Crystal  Symmetry  Method  Volume [Å³ per atom]  observed
MoAlB MAB phase  Cmcm  DFT-PBEsol  11  volume 11.61 Å³/atom (diffraction)
NaBaBr$_3$  Pnma  DFT-r2SCAN  31  -